cubic perovskite FeBiO<sub>3</sub>; DFT (PBEsol) (remark: not the ground state); largest local magnetic moment (spin contribution): 3.526 Bohr magnetons; vs observed: FeBiO3 (rhombohedrally distorted perovskite, R3c): ordered moment 4.11 μB (single crystal, for Fe)
spinel Yb<sub>2</sub>MnS<sub>4</sub>, neutral ytterbium antisite on the manganese site (Yb<sub>Mn</sub>), 28-atom host supercell; DFT (PBEsol); largest local magnetic moment (spin contribution): 3.530 Bohr magnetons
AgCuF<sub>6</sub> (space group P312, No. 149), sheared by +3.6% between the [11-20] and [1-100] axes; LDA+U (remark: doubtful: a missing or small moment may come from starting with too little spin, or none); largest local magnetic moment (spin contribution): 0.000 Bohr magnetons; strain-induced change in total energy: 0.962 meV per atom; shear stress τ: 0.747 GPa
MoTlOCl<sub>4</sub> (space group C2, No. 5); optB86b-vdW+U; largest local magnetic moment (spin contribution): 0.933 Bohr magnetons